First-principles data

Task: estimate the r2SCAN+U result for Na2WF6 (P42/mnm).
Answer: average partial charge on sodium by Bader partitioning 0.91 e, average partial charge on tungsten by Bader partitioning 2.75 e and average partial charge on fluorine by Bader partitioning -0.76 e

Q: What does r2SCAN with spin–orbit coupling give for p-type transport in Rb6Si2O7 (P2_1/c) (remark: The holes are so heavy that they may hop rather than move in bands, which the calculation assumes)?
A: The thermopower S with 1e+18 carriers/cm³ at 900 K is 778 μV/K, the thermopower S with 1e+19 carriers/cm³ at 900 K is 580 μV/K, the thermopower S with 1e+20 carriers/cm³ at 900 K is 381 μV/K and the thermopower S with 1e+21 carriers/cm³ at 900 K is 181 μV/K.

Task: estimate the PBEsol, at the ground state's structure result for tristrontium silicate (Sr3SiO5) (P4/ncc).
Answer: estimated depth of the Ce³⁺ 5d level below the conduction band edge 0.98 eV

Task: estimate the DFT-r2SCAN result for BiSn3Au4 (Cmmm).
Answer: reflectance at 450 nm 85 %, reflectance at 550 nm 81 %, reflectance at 633 nm 80 % and reflectance at 650 nm 80 %

Q: What does DFT-r2SCAN give for Ti4SbN2S (P-6m2)?
A: The unscreened Drude plasma energy is 3.84 eV, the minimum unscreened plasma energy over polarizations is 3.34 eV, the lowest-energy plasmon is 18.48 eV, the negative of the ratio of the real to the imaginary part of the permittivity at 633 nm is 0.10, the solar energy absorption of an opaque layer is 41 % and the fraction of daylight transmitted by a 10-nm-thick film is 26 %.

Task: estimate the DFT-r2SCAN result for Pd6Sr2P (C2/m).
Answer: electric field gradient (EFG) V_zz at strontium nuclei 1.69 ×10²¹ V/m², EFG asymmetry parameter η at the Sr site 0.31, unsigned quadrupole coupling constant (QCC) of Sr 12.4 MHz, highest zero-field quadrupole resonance frequency of the Sr nuclei 2.06 MHz, electric field gradient (EFG) V_zz at phosphorus nuclei -2.46 ×10²¹ V/m² and EFG asymmetry parameter η at the P site 0.68

Task: estimate the DFT-r2SCAN result for Ag2GdSi2 (I4/mmm).
Answer: ε_1 at 633 nm 3.9 and ε_2 at 633 nm 17

Task: estimate the DFT-PBEsol result for AlMg3Ba2 (R-3m).
Answer: cell volume per atom 30.2 Å³/atom
Measurements on AlMg3Ba2 (P63/mmc) find a volume of 29.41 Å³/atom (293 K, diffraction).

Q: What does r2SCAN+rVV10 give for Nb2CrTe2Se4 (P1)?
A: The total DOS at the Fermi energy calculated with SOC is 0.55 per eV per atom.

Task: estimate the DFT-HSE06 result for Mo2MnKO8 (P-1).
Answer: calculated band gap 3.18 eV

Q: What does DFT-r2SCAN give for Sr2Hg2As3 (C2/m)?
A: The mean distance d_avg of the 4 nearest atoms from the Hg site is 2.800 Å.

Q: What does r2SCAN with HSE06 band edges give for a Br-for-Se substitution in AuAg3Se2 (I4_132) (in the growth limit that most favours this defect)?
A: The energy of defect formation with the Fermi level at the gap centre is 0.91 eV.